Calculated properties

Task: estimate the HSE03 result for orthorhombic gallium sesquiselenide.
Answer: calculated smallest direct gap 1.510 eV
In experiments on Ga2Se3 (α, sphalerite, F-43m), the smallest direct gap is 2.1 eV.

Q: What does PBEsol give for K4Cu4SeS3 in Imm2 (+2.4% biaxial strain parallel to (010))?
A: The calculated smallest direct gap is 0.310 eV.

Task: estimate the HSE06 result for CdHgMg4S6 in P3m1.
Answer: calculated smallest direct gap 2.134 eV

Q: What does HSE06 give for MgCdZn2S4 in R3m (under uniaxial strain of -3.6% in the [11-20] direction, other dimensions fixed)?
A: The calculated smallest direct gap is 2.765 eV.

Q: What does B1WC give for Ba2Sr2Se3Te in I4/mmm (4 GPa)?
A: The calculated smallest direct gap is 2.447 eV.

Q: What does RS-DDH give for weberite-type La3TaO7 (+1% uniaxial deformation along [100])?
A: The calculated smallest direct gap is 5.677 eV.
Measurements on unstrained La3TaO7 (orthorhombic weberite, Cmcm) find a band gap of 4.6 eV.

Q: What does WC give for chalcopyrite magnesium germanium diarsenide?
A: The calculated smallest direct gap is 0.520 eV.

Q: What does HSE06 give for Mg2BeSe3 in Cc (on the lattice of Mg2BeS3)?
A: The calculated smallest direct gap is 3.791 eV.

Task: estimate the HSE06 result for Mg2Zn2S3Te in P3m1 (at 2 GPa).
Answer: calculated smallest direct gap 1.145 eV

Task: estimate the PBEsol result for ordered PbS0.6Te0.4 in I-4m2 (remark: doubtful: the gap is so narrow that the bands may be crossed or inverted).
Answer: calculated smallest direct gap 0.318 eV

Task: estimate the evGW0@r²SCAN result for Sn2Pb2S2TeSe in Pm (-1.2% uniaxial deformation along [100]).
Answer: calculated smallest direct gap 1.336 eV

Q: What does DD-r²SCANH give for BaPb2Te3 in P-3m1 (+1% biaxial strain in the (0001) plane)?
A: The calculated smallest direct gap is 1.815 eV and the median optical transition energy is 3.446 eV.

Task: estimate the MN12-SX result for ordered Mg0.5Zn0.5O in Pmmn.
Answer: calculated smallest direct gap 4.894 eV
In experiments on Mg0.5Zn0.5O (alloy, P63mc), the band gap is 4.5 eV (film).

Q: What does HISS give for Tl2Cu2SnSe4 in Fmm2?
A: The calculated smallest direct gap is 1.199 eV.

Task: estimate the TASK result for InPO4 (indium orthophosphate) in Cmmm ([010], [100] shear strain component = +5.4%).
Answer: calculated smallest direct gap 2.984 eV

Task: estimate the HSE06 result for RbKLiP in P2_1/m.
Answer: calculated smallest direct gap 1.698 eV

Task: estimate the r²SCAN0 result for ordered AlAs0.2Sb0.8 in I-4m2.
Answer: calculated smallest direct gap 2.373 eV

Task: estimate the r²SCAN result for Ga2AlN3 in Imm2 (+2% biaxial strain in the (001) plane, other dimensions held).
Answer: calculated smallest direct gap 2.678 eV
Measurements on Ga2AlN3 (alloy, P63mc) find a band gap of 4.09 eV (film, photoluminescence peak).

Task: estimate the HSE06 result for HgGa4As4Se in R3m (+1.2% uniaxial deformation along [1-100]).
Answer: calculated smallest direct gap 0.910 eV, ΔE vs. the undeformed cell 1.031 meV/atom and σ (uniaxial, tension positive) 1.235 GPa

Q: What does HSE06 give for a sheet of YI3 (on the lattice of NpI3)?
A: The calculated smallest direct gap is 2.938 eV and the direction-averaged hole mass mh (harmonic mean) is 0.644 m₀.

Q: What does DD-r²SCANH give for C14H4Te12 in P2_1?
A: The calculated smallest direct gap is 1.569 eV.

Task: estimate the r²SCAN+SOC result for Hg2Zn2Se3Te in Cm (remark: doubtful: the gap is so narrow that the bands may be crossed or inverted).
Answer: calculated smallest direct gap 0.115 eV

Q: What does r²SCAN+D4 give for K2CdSiTe4 in I-42m (+3.6% shear strain between [110] and [001])?
A: The calculated smallest direct gap is 1.456 eV.

Q: What does HSE06 give for KScIn2Br6 in R3?
A: The calculated smallest direct gap is 3.279 eV.